| Formula | Space group | Case | Theory | Remark | top zone-centre optical mode [1/cm] | lab value |
|---|---|---|---|---|---|---|
| trigonal silver cobalt indium fluoride (AgCoInF6) | P-31c | - | r²SCAN+U | without LO-TO splitting | 474 | - |
| Ta4IrMg3 | Pmmm | - | DFT (PBEsol) | doubtful: it relaxed to a cell whose proportions differ from the given one's by over 8%; without LO-TO splitting | 343 | - |
| rhombohedral scandium indium yttrium nitride (Sc6InYN8) | R3m | - | DFT (r2SCAN) | without LO-TO splitting | 650 | - |
| trigonal NiAg2Cu3Sn6 intermetallic | P3m1 | - | PET-OMat-S (machine-learned potential) | without LO-TO splitting | 225 | - |
| trigonal platinum lead bismuth oxide (PtPbBiO6) | P312 | +2.4% biaxial strain in the (0001) plane, other dimensions held | SevenNet-0 (machine-learned potential) | without LO-TO splitting | 503 | - |
| hexagonal NaGeP | P63mc | - | PET-MAD-S 1.6 (machine-learned potential) | without LO-TO splitting | 366 | - |
| monoclinic calcium indium fluoride (CaInF5) | C2/c | - | DFT (r2SCAN) | without LO-TO splitting | 581 | - |
| B2 iron monosilicide | - | +3% biaxial strain in the (001) plane, other dimensions held | DFT (LDA) | without LO-TO splitting | 282 | unstrained FeSi (cubic B20, P213): highest zone-centre phonon 454 cm⁻¹ (single crystal, 4 K, far-infrared reflectivity) |
| mullite-type NdMn2O5 | - | - | r²SCAN+U | without LO-TO splitting | 687 | - |
| hexagonal barium palladium copper phosphide (Ba2PdCuP2) | P-6m2 | - | DFT (PBEsol) | without LO-TO splitting | 294 | - |
| orthorhombic In5GaP4Sb2 | C222 | +0.5% uniaxial strain along [010] | DFT (r2SCAN) | without LO-TO splitting | 327 | - |
| rhombohedral Sr2TeBr2 | R-3m | +0.75% uniaxial strain along [0001] | rVV10 | without LO-TO splitting | 157 | - |
| monoclinic niobium lead silicide (Nb10PbSi) | C2/m | - | DFT (PBEsol) | without LO-TO splitting | 284 | - |
| orthorhombic TiMo2Ru intermetallic | Immm | - | PET-MAD-S 1.6 (machine-learned potential) | without LO-TO splitting | 255 | - |
| rhombohedral potassium gadolinium telluride (KGdTe2) | R-3m | - | r²SCAN+rVV10 | without LO-TO splitting | 150 | - |
| trigonal Rh2In3 intermetallic | P-3m1 | - | DFT (PBEsol) | without LO-TO splitting | 200 | - |
| hexagonal molybdenum trioxide | P63 | - | DFT (r2SCAN) | without LO-TO splitting | 986 | MoO3 (Pnma): highest zone-centre phonon 1004 cm⁻¹ (298 K, b_u Mo-O1 stretch, infrared spectroscopy) |
| rhombohedral ordered PbSe0.8Te0.2 | R3m | on the lattice of Hg5Se4Te | DFT (PBEsol) | without LO-TO splitting | 189 | - |
| tetragonal SrPt2SiGe | I4mm | - | MACE-MPA-0 (machine-learned potential) | without LO-TO splitting | 264 | - |
| rhombohedral KAsTe2 | R3m | - | DFT (PBEsol) | without LO-TO splitting | 188 | - |
| rhombohedral Ba7Ge(BO3)6 | R-3 | - | DFT (r2SCAN) | without LO-TO splitting | 1309 | - |
| tetragonal TaPd intermetallic | P4/nmm | - | SevenNet-0 (machine-learned potential) | without LO-TO splitting | 188 | - |
| double perovskite Cs2NaYBr6 | - | - | DFT (PBEsol) | without LO-TO splitting | 202 | - |
| CuAlSiO4 | Imma | - | DFT (PBEsol) | without LO-TO splitting | 856 | - |
| tetragonal barium iridium zinc nitride (Ba2IrZnN) | P4/mmm | +2% uniaxial strain along [110], other dimensions held | DFT (PBEsol) | without LO-TO splitting | 818 | - |
| LaTiGaGe2 | I-4m2 | - | PET-OMat-S (machine-learned potential) | without LO-TO splitting | 243 | - |
| cubic Rb3SbS3 | P213 | - | r²SCAN+rVV10 | without LO-TO splitting | 342 | - |
| cubic Ni2Al intermetallic | Fd-3m | on the lattice of Ni2In | DFT (r2SCAN) | without LO-TO splitting | 326 | - |
| thortveitite-type magnesium pyroarsenate | - | - | DFT (r2SCAN) | has imaginary modes; without LO-TO splitting | 1006 | highest zone-centre phonon 1006 cm⁻¹ (powder, highest infrared absorption maximum) |
| cubic boron nitride | F-43m | +2.4% uniaxial strain along [001] | DFT (PBEsol) | without LO-TO splitting | 1035 | unstrained BN (zinc blende (cubic), F-43m): highest zone-centre phonon 1056 cm⁻¹ (Raman scattering) |
| cubic Ti6PtIn intermetallic | Pm-3 | - | PET-MAD-S 1.6 (machine-learned potential) | without LO-TO splitting | 281 | - |
| rhombohedral K4CdBi2 intermetallic | R-3m | - | WC | without LO-TO splitting | 198 | - |